Calculated properties

Within DFT-PBEsol, cubic SrGeF6 (Fm-3m) (biaxial ε_∥ = -1.2%, (111) plane) is found to have an ε_s of 4.6. tetragonal cesium gadolinium telluride (CsGdTe4) (P4/nbm) was studied in r2SCAN+rVV10, where its F_vib including zero-point energy at 50 K equals 15 meV/atom, its F_vib including zero-point energy at 100 K equals 6 meV/atom, its F_vib including zero-point energy at 200 K equals -28 meV/atom, its F_vib including zero-point energy at 298 K equals -73 meV/atom, its F_vib including zero-point energy at 600 K equals -257 meV/atom and its F_vib including zero-point energy at 1000 K equals -560 meV/atom. orthorhombic barium zirconium selenide (BaZrSe3) (C2221) was studied in r2SCAN+rVV10, where its Ba 5d contribution to N(E_F) in states per eV per Ba atom equals 0.002, its Zr 4d contribution to N(E_F) in states per eV per Zr atom equals 0.027 and its Se 4p contribution to N(E_F) in states per eV per Se atom equals 0.028. Within DFT-r2SCAN, bcc Ba (spin-unpolarized) is found to have a mass per unit volume of 3.51 g/cm3. When Ba (Im-3m) is measured, the density is 3.59 g/cm³. Within DFT-r2SCAN, orthorhombic intermetallic MgIr2Al3 (Cmmm) is found to have a N(E_F) including spin-orbit coupling of 0.24 per eV per atom and a cohesive energy with SOC of 4.91 eV per atom. Cd2HfO4 (C2/m) (+2.25% biaxial strain in the (001) plane, other dimensions held) was studied in DFT-PBEsol, where its lowest zone-center optical phonon frequency (negative if imaginary) equals 52.14 cm-1. orthorhombic silver hafnium fluoride (AgHfF5) (Immm) was studied in DFT-r2SCAN, where its calculated smallest direct gap equals 3.68 eV and its calculated band gap including spin-orbit coupling equals 3.25 eV. orthorhombic strontium silver oxide (Sr2AgO3) (Immm) was studied in DFT-r2SCAN, where its average Bader volume of Ag equals 16.8 Å^3, its average Bader volume of Sr equals 16.6 Å^3 and its average Bader volume of O equals 14.6 Å^3. Within DFT-PBEsol, tetragonal intermetallic BaGa4Zn3 (P4/mmm) (remark: without LO-TO splitting) is found to have a top zone-centre optical mode of 196 cm-1. Within r2SCAN+SOC, a neutral vacant silicon site (site 5 of 7) in triclinic Si7C4Ge3 (P1) (relative to the pure elements, supercell of 28 atoms) is found to have an E_form of 1.37 eV. trigonal lithium nickel copper nitride (Li4NiCuN2) (P-3m1) (double counting: fixed, bands: r2scan, kelvin: 600) was studied in r2SCAN+DMFT at 600 K with a fixed double counting, where its percentage of magnetic-ion-derived states at the poorer edge of the DMFT gap E_g, reported as 0 if E_g is zero or set by a wide band equals 45 %. Within DFT-r2SCAN, hexagonal intermetallic BaNi2Al9 (P6/mmm) is found to have an average phonon frequency of the Ba atoms of 78 cm-1, an average phonon frequency of the Ni atoms of 210 cm-1 and an average phonon frequency of the Al atoms of 245 cm-1. Within SevenNet-l3i5 (machine-learned potential), orthorhombic barium indium aluminum germanide (BaInAl2Ge) (Imm2) is found to have a lowest zone-center optical phonon frequency (negative if imaginary) of 27.20 cm-1. Pt(001) on a sinoite-type Si2N2O(010) substrate was studied in r2SCAN+rVV10 with HSE06 band edges, where its barrier height Φ_Bn equals 4.61 eV. Within r2SCAN with HSE06 band edges, interstitial H in Mg3Nb6O11 (P-3m1) (in the growth that favours it most) (remark: further charges may be stable) is found to have a defect formation enthalpy with the Fermi energy at midgap of 0.20 eV. Ba2Nb2O7 (C2/m) was studied in DFT-r2SCAN, where its barium 5p occupation number per atom equals 6.0, its VBM-referenced center of mass of the occupied Ba 5p partial DOS equals -9.70 eV, its niobium 4d occupation number per atom equals 2.7, its VBM-referenced center of mass of the occupied Nb 4d partial DOS equals -2.50 eV, its oxygen 2p occupation number per atom equals 5.0 and its VBM-referenced center of mass of the occupied O 2p partial DOS equals -1.38 eV. A tin-on-iron substitution in ε-FeSi (P213) (x_Sn = 3.12%) was studied in r2SCANh (remark: doubtful: the k-mesh, or the interpolation on it, may be too coarse), where its calculated max. energy gap near E_F equals 0.687 eV, its calculated energy of the lowest unoccupied state relative to the highest occupied state equals 0.687 eV, its cell spin magnetic moment equals 6 μB and its max. atomic spin moment m_s equals 1.630 μB. In the lab, undoped FeSi (P213) shows a band gap of 0.06 eV (electrical transport). Within r2SCAN+rVV10, C16H24Br2O8 (P-1) is found to have a modulus of rigidity (G) of 5.5 GPa, a Young's modulus of 14.6 GPa, a Poisson's coefficient ν of 0.33, a mass per unit volume of 1.78 g/cm3, a bulk modulus of elasticity of 13.8 GPa and an A_U of 5.5. monoclinic Cs2UB2O7 (C2/c) was studied in DFT-r2SCAN, where its EFG tensor eigenvalue V_zz for B equals 2.95 ×10²¹ V/m², its η of the EFG at B equals 0.34, its magnitude of C_Q(B) equals 2.89 MHz and its highest zero-field quadrupole resonance frequency of the B nuclei equals 1.47 MHz. Within r2SCAN+rVV10, the (103) face of tetragonal indium tin chloride (InSn2Cl5) (I4/mcm) is found to have a surface energy γ of 0.20 J m-2. Within r2SCAN+rVV10, C12H16FeN2O8 (C2/m) is found to have an elastic modulus c44 of 3.8 GPa, an elastic modulus c55 of 20.4 GPa, an elastic modulus c66 of 1.9 GPa, an elastic modulus c15 of 1.8 GPa, an elastic modulus c25 of 1.7 GPa and an elastic modulus c35 of 8.3 GPa. Within DFT-PBEsol, orthorhombic titanium aluminum germanide (Ti2Al5Ge) (Cmmm) is found to have a mean formation energy of a set of vacancies of 1.70 eV. trigonal Bi4GeS7 (P-3m1) was studied in r2SCAN+rVV10 (remark: has imaginary modes; without LO-TO splitting), where its top zone-centre optical mode equals 274 cm-1. The (100) face of orthorhombic TlBF4 (Pnma) (terminated by F (out of BF3) over BF2 (out of BF3), TlF, TlF, BF3, BF3 and TlF) was studied in DFT-r2SCAN, where its displacement of surface fluorine atoms away from the middle of the slab equals -0.63 Å.